compound & method & unit cell volume [Å³] \\
\hline
Lu2O3 (Ia-3, 80 atoms per cell, X-ray powder diffraction) & experiment & 1120 \\
Cs (bcc, Im-3m, 2 atoms per cell, 263 K) & experiment & 232 \\
RaF2 (fluorite type (C1), Fm-3m, 12 atoms per cell) & experiment & 260 \\
GaRh (CsCl type, Pm-3m, 2 atoms per cell) & experiment & 27 \\
GdPH5CO7 (P-1, Z = 2, 296 K, diffraction) & experiment & 325 \\
SrCoO3 (cubic perovskite, Pm-3m, 5 atoms per cell, polycrystal, electrochemical synthesis) & experiment & 56 \\
Te (hexagonal A8, P3121, 3 atoms per cell) & experiment & 102 \\
Ca11P7O28 (R3c, hexagonal axes, 276 atoms per cell, 300 K, diffraction) & experiment & 3530 \\
TiCoGe (Fe2P type, P-62m, Z = 3) & experiment & 125 \\
CH3N2S (C2/c, Z = 16, diffraction) & experiment & 1280 \\
Pd2MnGe (L2_1, Fm-3m, 16 atoms per cell, additional phase present) & experiment & 235 \\
AcClO (P4/nmm, Z = 2) & experiment & 128 \\